| crystal | symmetry | system | experimental value | functional | remark | result |
|---|---|---|---|---|---|---|
| SnCdF<sub>6</sub> | R-3 | cadmium-on-tin antisite defect, in the growth that favours it most | - | r²SCAN with HSE06 band edges | further charges may be stable | formation energy with Fermi level in mid gap 2.34 eV |
| Ca<sub>0.375</sub>Sr<sub>0.625</sub>V<sub>3</sub>O<sub>7</sub> | Pnma | random alloy | - | r²SCAN+U | - | volume 13.4 Å³/atom |
| Au<sub>3</sub>AgMg<sub>5</sub> | P6<sub>3</sub>/mcm | - | - | r²SCAN | - | absorption of a small sphere in water (400 to 700 nm) 15 μm²/μm³; absorption of a small sphere in water (700 to 1350 nm) 1.7 μm²/μm³ |
| AcSbS | P4/nmm | - | - | r²SCAN+rVV10 | - | calculated band gap 0.00 eV |
| amorphous zinc tin magnesium oxide (Zn<sub>0.4</sub>Sn<sub>0.39</sub>Mg<sub>0.21</sub>O<sub>1.39</sub>) | - | - | - | r²SCAN+rVV10 | a learned potential made the glass | density 5.73 g/cm³ |
| B1 KCl | - | - | static permittivity 4.68 (NaCl structure) | r²SCAN and r²SCAN+rVV10 | - | static dielectric constant 4.5 |
| Pd2GeO6 | C2/m | electrons | - | HSE06 with spin–orbit coupling | - | Seebeck coefficient at 600 K (doping 1e+18 per cm³) -615 μV/K; Seebeck coefficient at 600 K (doping 1e+19 per cm³) -418 μV/K; Seebeck coefficient at 600 K (doping 1e+20 per cm³) -233 μV/K; Seebeck coefficient at 600 K (doping 1e+21 per cm³) -115 μV/K |
| Ba2SrAu6 | P6/mmm | - | - | r²SCAN | - | colour CIELAB (L*) 74; colour CIELAB (a*) -7; colour CIELAB (b*) 11; colour CIELAB (C*) 13 |
| GaMn<sub>2</sub>ZnO<sub>6</sub> | P1 | - | - | r²SCAN+U | - | Curie temperature 124 K; mean field temperature 172 K; Curie Weiss temperature 167 K; magnon bandwidth 49 meV; spin wave stiffness 57 meV Å²; exchange stiffness 1.6 pJ/m |
| H<sub>2</sub>BrI | Cm | - | - | r²SCAN+rVV10 shifted to the HSE06 gap | - | refractive index at 589 nm (along b) 1.67; refractive index at 589 nm (at 16° from c) 1.91; refractive index at 589 nm (at 17° from a) 1.93 |
| SiSe<sub>2</sub> | Ibam | - | - | GGA-PBEsol | - | lowest optical phonon at the zone centre (negative if imaginary) -29.41 cm⁻¹ |
| Al<sub>2</sub>SrH<sub>2</sub> | P-3m1 | - | a = 4.528, c = 4.721 Å | GGA-PBEsol | - | density 2.987 g/cm³; mean distance to the nearest neighbour 1.909 Å; lattice constant a 4.505 Å; lattice constant c 4.542 Å; mean distance from the Al site to its first shell of neighbours 1.729 Å |